First-principles data

At the r2SCAN level, orthorhombic potassium calcium bromide (#63) shows a net magnetic moment μ of 0.0 μB per atom.
At the PET-OMat-S (machine-learned potential) level, orthorhombic SnNi2Ce2(0 0 1) surface (#71) (slab thickness = 3.9 Å) shows a surface energy per unit area of 0.8 J/m2.
According to r2SCAN, Tb2B2C3 (Cmmm) has an average QTAIM charge of Tb of 1.53 e, an average QTAIM charge of B of 0.10 e and an average QTAIM charge of C of -1.08 e.
At the vdW-DF-cx level, trigonal Pd2ZrBaSb2 (#164) (remark: doubtful: it includes the strain energy of another functional's geometry) shows a ΔHf of -0.9 eV atom⁻¹.
At the r²SCAN+rVV10 shifted to the HSE06 gap level, monoclinic CrSe3 (#14) shows a calculated energy difference ΔE (absorption onset minus band gap) of 0.17 eV, an E_onset (direct absorption, α = 10/μm) of 1.95 eV, a direct-transition absorption coefficient α(589 nm) of 16 per μm and a theoretical maximum power conversion efficiency of a 0.5 μm thick solar cell from direct absorption of 25.1 %.
According to r²SCAN+rVV10, C13H11ClCuN3 (Cmc21) has a shear modulus G of 5.9 GPa, a modulus of elasticity in tension of 15.7 GPa, a Poisson ratio (ν) of 0.32, a crystallographic density Dx of 1.80 g/cm^3, an incompressibility K of 14.1 GPa and an AU of 1.5.
According to r²SCAN+rVV10, P63/mmc Be(0001) on Pnma CaSnO3(001) (remark: this method failed a lab check: work of separation) has a work of separation (WoS) of 2.66 J/m2.
At the r²SCAN with HSE06 band edges level, a Ca-on-Te antisite defect (Ca_{Te}) in cubic CaBa2TeO6 (#225) (at the allowed chemical potentials that minimize its formation energy) shows a defect formation energy at the valence band maximum (q = -1) of 7.30 eV, a defect formation energy at the valence band maximum (q = -2) of 9.37 eV, a defect formation energy at the valence band maximum (q = -3) of 11.62 eV and a defect formation energy at the valence band maximum (q = -4) of 14.29 eV.
According to r2SCAN, a randomly substituted solid solution of Sr2Mg0.5Ca0.5WO6 (#87) (remark: The cell didn't keep the structure that is given, since the atoms of one kind of site moved 0.32 Å together, so its values are those of a distorted form) has a ΔHf of -3.0 eV atom⁻¹.
According to r²SCAN+rVV10, NaLiBr2 (I-42d) has an energy above the convex hull of 74 meV per atom, an energy of cohesion of 3.12 eV atom⁻¹ and a crystallographic density Dx of 2.74 g/cm^3.
According to HSE06, an Ag-on-Ba antisite defect (Ag_{Ba}) in monoclinic Ag5LaBa2S6 (#12) has an acceptor ionization energy (0/−1) of 0.06 eV and a charge-state transition level (0/−1) under the CBM of 2.19 eV.
At the PBEsol level, nickeline (nickel monoarsenide) (#194) ((0001) biaxial strain, ε = +0.75%) (remark: without LO-TO splitting) shows a top zone-centre optical mode of 306 cm^-1.
At the r2SCAN level, LiRh2Be2 (P4/mbm) shows an average QTAIM charge of Li of 0.84 e, an average QTAIM charge of Rh of -1.92 e and an average QTAIM charge of Be of 1.50 e.
At the SevenNet-0 (machine-learned potential) level, tetragonal SnRhIrTi (#119) shows a VRH shear modulus G of 35.35 GPa, a Hill-averaged Young's modulus of 99.52 GPa, a C11 of 210.6 GPa, a C12 of 137.7 GPa, a C13 of 177.9 GPa and a C33 of 262.0 GPa.
At the r²SCAN+rVV10 level, monoclinic InRb6As3 (#11) shows an energy above the convex hull of 0.0 meV per atom, an energy of cohesion of 2.24 eV atom⁻¹ and a crystallographic density Dx of 3.99 g/cm^3.
According to r2SCAN, orthorhombic PtMgGe (#62) has a reflectance at a wavelength of 450 nm of 51 %, a reflectance at a wavelength of 550 nm of 50 %, a reflectance at a wavelength of 633 nm of 59 % and a reflectance at a wavelength of 650 nm of 61 %.
At the r²SCAN+rVV10 with HSE06 band edges level, a film of P-3m1 SrMg2Bi2(0001) on F-43m GaAs(111)B shows an electron barrier from GaAs into SrMg2Bi2 of -0.60 eV.
At the r2SCAN level, tetragonal ordered SrZn2Ge1.5Si0.5 (#115) shows an average QTAIM charge of Sr of 1.39 e, an average QTAIM charge of Zn of 0.07 e, an average QTAIM charge of Ge of -0.83 e and an average QTAIM charge of Si of -0.54 e.
At the r²SCAN+rVV10 level, trigonal BiPbAgCl6 (#163) shows a V/N of 29 Å^3/atom.
According to r2SCAN, diboron trioxide-II has a bulk modulus of 174 GPa. Measurements on it find a bulk modulus of 169.9 GPa (XRD equation of state).
At the r²SCAN+rVV10 level, monoclinic C2H10Li2N2O8S2 (#15) shows an isochoric specific heat capacity (298 K) of 1.05 J/g·K.
At the r²SCAN with HSE06 band edges level, ZrOs2 deposited on α-Ga2O3(0001) (remark: this method failed its lab check) shows an n-type SBH of 0.30 eV and a p-type SBH of 4.33 eV.
At the r2SCAN level, rhombohedral Pt2V3Ti3 (#155) shows an electric field gradient Vzz at Ti of 3.19 ×10²¹ V/m², a quadrupole asymmetry parameter for titanium of 0.07, a magnitude of the Ti quadrupole coupling constant of 19.0 MHz, a maximum titanium nuclear quadrupole resonance (NQR) frequency of 4.08 MHz, an electric field gradient Vzz at V of 2.45 ×10²¹ V/m² and a quadrupole asymmetry parameter for vanadium of 0.05.
According to rMS-RPBEl, tetragonal Mg3Ba2Sb2O2 (#139) has an average electron effective mass of 0.27 m₀.
At the r²SCAN+U level, ScCr(BO3)2 (R-3) shows an energy above the convex hull of 2 meV per atom and a crystallographic density Dx of 3.81 g/cm^3.
According to G₀W₀@r²SCAN, monoclinic bismuth disulfide (#12) has a calculated Eg^G₀W₀ of 1.71 eV. Experimentally, it has a band gap of 1.1 eV (monoclinic high-pressure phase, powder, UV-Vis-NIR spectroscopy).
According to r2SCAN, monoclinic In5Co2Zr2Hf2 (#10) has a largest local spin moment inside an integration sphere of 0.98 Bohr magnetons.
According to r²SCAN+rVV10 with HSE06 band edges, MoSe2 on WSeS (remark: this method failed a lab check: barrier for holes) has a hole barrier from WSeS into MoSe2 of -0.262 eV.
At the r²SCAN+rVV10 level, the 121Sb Mössbauer effect in monoclinic Y6Sb5S (#12) shows a site-averaged isomer shift δIS (rel. to InSb) of 1.56 mm/s.
According to r2SCAN, orthorhombic V3GeC(0 1 0) surface (#63) (Ge-terminated, with 2 V beneath) has an isotropic part of the surface stress tensor (positive for tension) of 1.1 N/m.
According to r2SCAN, K3ThF8 (Pm-3m) has a total spin magnetization with SOC of 0.99 μB per formula unit.
According to r2SCAN, ScZrZnAl (P4mm) has an electric field gradient Vzz at Al of -1.06 ×10²¹ V/m², a quadrupole asymmetry parameter for aluminum of 0.00, a magnitude of the Al quadrupole coupling constant of 3.76 MHz and a maximum aluminum nuclear quadrupole resonance (NQR) frequency of 1.13 MHz.